First-principles data

iron(III) tantalate in P2/c by r²SCAN+U → Néel temperature TN 49 K, magnetic transition temperature from mean-field theory (MFT) 66 K, TCW -59 K, spin wave (SW) bandwidth WSW 8.1 meV, largest spin-wave velocity 5.0 km/s, lowest spin-wave speed c_min 0.96 km/s; vs experiment: FeTaO4 (P42/mnm): Néel temperature = 180 K, Curie-Weiss temperature = -456 K
C₃H₄FeO₅ in Pc by r²SCAN+U+rVV10 → Néel temperature TN 13 K, magnetic transition temperature from mean-field theory (MFT) 32 K, TCW -30 K, spin wave (SW) bandwidth WSW 4.2 meV, largest spin-wave velocity 2.3 km/s
Y2MnN3 in Immm by r²SCAN → Néel temperature TN 474 K, magnetic transition temperature from mean-field theory (MFT) 1100 K, TCW -1160 K, spin wave (SW) bandwidth WSW 167 meV, largest spin-wave velocity 69 km/s
LiCoF₄ in P2₁/c by r²SCAN+U → Néel temperature TN 119 K, magnetic transition temperature from mean-field theory (MFT) 221 K, TCW -222 K, spin wave (SW) bandwidth WSW 29 meV, largest spin-wave velocity 12 km/s, lowest spin-wave speed c_min 2.5 km/s; vs experiment: Néel temperature = 150 K (by neutron diffraction, on a powder)
Ca₂CrWO₆ in P1̄ by r²SCAN+U → Néel temperature TN 97 K, magnetic transition temperature from mean-field theory (MFT) 139 K, TCW -98 K, spin wave (SW) bandwidth WSW 56 meV, largest spin-wave velocity 11 km/s, lowest spin-wave speed c_min 6.8 km/s
FeHfF6 in Immm by r²SCAN+U → Néel temperature TN 1.8 K, magnetic transition temperature from mean-field theory (MFT) 3.8 K, TCW -4.0 K, spin wave (SW) bandwidth WSW 0.53 meV
Y₆CrGe₂S₁₄ in P1 by r²SCAN → Néel temperature TN 5.1 K, magnetic transition temperature from mean-field theory (MFT) 18 K, TCW -17 K, spin wave (SW) bandwidth WSW 2.5 meV, largest spin-wave velocity 2.1 km/s
AgZn₂F₆ in P4₂/mnm by r²SCAN → Néel temperature TN 3.3 K, magnetic transition temperature from mean-field theory (MFT) 44 K, TCW -50 K
GdPdBi in F-43m by r²SCAN+rVV10 → Néel temperature TN 16 K, magnetic transition temperature from mean-field theory (MFT) 22 K, TCW -44 K, spin wave (SW) bandwidth WSW 2.0 meV, largest spin-wave velocity 1.2 km/s; vs experiment: Néel temperature = 13.2 K (from the heat capacity and magnetisation, on a single crystal), Curie-Weiss temperature = -49.6 K (from the magnetic susceptibility, on a single crystal)
Li₂NiCl₄ in Cmmm by r²SCAN+U → Néel temperature TN 13 K, magnetic transition temperature from mean-field theory (MFT) 27 K, TCW 13 K, spin wave (SW) bandwidth WSW 15 meV, largest spin-wave velocity 1.5 km/s, lowest spin-wave speed c_min 0.74 km/s
Sr2NiTeO6 in Fm-3m by r²SCAN → Néel temperature TN 45 K, magnetic transition temperature from mean-field theory (MFT) 103 K, TCW -260 K, spin wave (SW) bandwidth WSW 51 meV, largest spin-wave velocity 30 km/s, lowest spin-wave speed c_min 8.7 km/s; vs experiment: Sr2NiTeO6 (monoclinic double perovskite, C2/m): Néel temperature = 35 K (powder); Sr2NiTeO6 (phase not stated): Curie-Weiss temperature = -210 K (nanostructure, nanocrystalline sample, magnetic susceptibility)
C₂₀H₂₀Cl₂MnN₄O₂ in P1̄ by r²SCAN+rVV10 → Néel temperature TN 0.88 K, magnetic transition temperature from mean-field theory (MFT) 4.1 K, TCW -4.1 K, spin wave (SW) bandwidth WSW 0.42 meV, largest spin-wave velocity 0.41 km/s
CoFeF₄ in Pnc2 by r²SCAN+U → Néel temperature TN 51 K, magnetic transition temperature from mean-field theory (MFT) 67 K, TCW -58 K, spin wave (SW) bandwidth WSW 11 meV, largest spin-wave velocity 3.2 km/s
V₄SnC₂S in P6̄m2 by r²SCAN → Néel temperature TN 130 K, magnetic transition temperature from mean-field theory (MFT) 219 K, spin wave (SW) bandwidth WSW 341 meV, lowest spin-wave speed c_min 27 km/s
Tl₂MoCl₂F₄ in C2/m by r²SCAN+U → Néel temperature TN 1.3 K, magnetic transition temperature from mean-field theory (MFT) 1.9 K, TCW -1.2 K, spin wave (SW) bandwidth WSW 0.65 meV, largest spin-wave velocity 0.37 km/s, lowest spin-wave speed c_min 0.14 km/s
Rb₂TcClF₅ in I4mm by r²SCAN → Néel temperature TN 4.1 K, magnetic transition temperature from mean-field theory (MFT) 5.4 K, TCW -6.1 K, spin wave (SW) bandwidth WSW 0.98 meV, largest spin-wave velocity 0.62 km/s, lowest spin-wave speed c_min 0.46 km/s
Fe₂WAl in P4/mmm by r²SCAN → Néel temperature TN 577 K, magnetic transition temperature from mean-field theory (MFT) 958 K, TCW -883 K, spin wave (SW) bandwidth WSW 410 meV, largest spin-wave velocity 89 km/s
Zr₃Co₂IrGa₃ in P6̄2m by r²SCAN → Néel temperature TN 312 K, magnetic transition temperature from mean-field theory (MFT) 434 K, TCW 165 K, spin wave (SW) bandwidth WSW 282 meV, largest spin-wave velocity 73 km/s
ZrFeCoP₂ in I4̄m2 by r²SCAN → Néel temperature TN 280 K, magnetic transition temperature from mean-field theory (MFT) 366 K, TCW 70 K, spin wave (SW) bandwidth WSW 390 meV
MgMnP₂O₇ in P1̄ by r²SCAN+U → Néel temperature TN 4.9 K, magnetic transition temperature from mean-field theory (MFT) 10 K, TCW -3.9 K, spin wave (SW) bandwidth WSW 1.4 meV, largest spin-wave velocity 0.51 km/s, lowest spin-wave speed c_min 0.10 km/s
CrNbF₆ in P1̄ by r²SCAN+U → Néel temperature TN 44 K, magnetic transition temperature from mean-field theory (MFT) 67 K, TCW 24 K, spin wave (SW) bandwidth WSW 41 meV, largest spin-wave velocity 2.1 km/s, lowest spin-wave speed c_min 0.94 km/s
Bi₂MgRuO₆ in P2₁/c by r²SCAN → Néel temperature TN 41 K, magnetic transition temperature from mean-field theory (MFT) 58 K, TCW -32 K, spin wave (SW) bandwidth WSW 23 meV, largest spin-wave velocity 8.6 km/s, lowest spin-wave speed c_min 3.7 km/s
RuIrO₄ in I4₁md by r²SCAN → Néel temperature TN 292 K, magnetic transition temperature from mean-field theory (MFT) 384 K, TCW -119 K, spin wave (SW) bandwidth WSW 459 meV